First-principles data

| compound | symmetry | functional | result | lab value |
|---|---|---|---|---|
| Y₅GeSe₅ | C2/m, No. 12 | r2SCAN+rVV10 | E_above_hull 0.0 meV/atom; E_coh 5.59 eV atom⁻¹; N(EF) 0.20 per eV per atom; γ_band 5.1 mJ/(mol K²); crystal density 5.29 g/cm^3 | - |
| intermetallic Mg₃IrPd₂ | P4/mmm, No. 123 | r2SCAN | E_above_hull 9 meV/atom; E_coh 4.02 eV atom⁻¹; N(EF) 0.28 per eV per atom; γ_band 3.96 mJ/(mol K²); crystal density 8.64 g/cm^3; spin-orbit-corrected formation energy per atom -0.598 eV atom⁻¹ | - |
| La₂Rh₂Ge (lanthanum rhodium germanide) | C2/c, No. 15 | r2SCAN | E_above_hull 40 meV/atom; E_coh 5.41 eV atom⁻¹; N(EF) 0.69 per eV per atom; γ_band 8.10 mJ/(mol K²); crystal density 8.46 g/cm^3 | - |
| intermetallic La₂SnBi | Cmcm, No. 63 | r2SCAN+rVV10 | E_above_hull 26 meV/atom; E_coh 4.72 eV atom⁻¹; N(EF) 0.50 per eV per atom; γ_band 4.68 mJ/(mol K²); crystal density 7.34 g/cm^3; spin-orbit-corrected formation energy per atom -1.097 eV atom⁻¹ | - |
| intermetallic SrRu₃Sn₆ | Cmcm, No. 63 | r2SCAN | E_above_hull 4 meV/atom; E_coh 4.31 eV atom⁻¹; N(EF) 0.42 per eV per atom; γ_band 10.0 mJ/(mol K²); crystal density 7.85 g/cm^3; spin-orbit-corrected formation energy per atom -0.279 eV atom⁻¹ | - |
| Ba₃Hf₂O₇ (barium hafnium oxide) | I4/mmm, No. 139 | r2SCAN | constant-volume heat capacity (Cv, 50 K) 67 J/(mol K); constant-volume heat capacity (Cv, 100 K) 143 J/(mol K); constant-volume heat capacity (Cv, 200 K) 220 J/(mol K); constant-volume heat capacity (Cv, 298 K) 253 J/(mol K); constant-volume heat capacity (Cv, 600 K) 286 J/(mol K); constant-volume heat capacity (Cv, 1000 K) 294 J/(mol K) | - |
| alpha-magnesium hydride (MgH2) | - | r2SCAN | constant-volume heat capacity (Cv, 50 K) 3.3 J/(mol K); constant-volume heat capacity (Cv, 100 K) 12.0 J/(mol K); constant-volume heat capacity (Cv, 200 K) 24.3 J/(mol K); constant-volume heat capacity (Cv, 298 K) 34.2 J/(mol K); constant-volume heat capacity (Cv, 600 K) 55.2 J/(mol K); constant-volume heat capacity (Cv, 1000 K) 66.0 J/(mol K) | heat capacity = 35.4 J/(mol K) (298.15 K, evaluated compilation) |
| intermetallic Co₇Sn₃ | C2/m, No. 12 | PBEsol+DMFT | coefficient of the T-linear term in the electronic heat capacity 124.7 mJ/(mol K²) | - |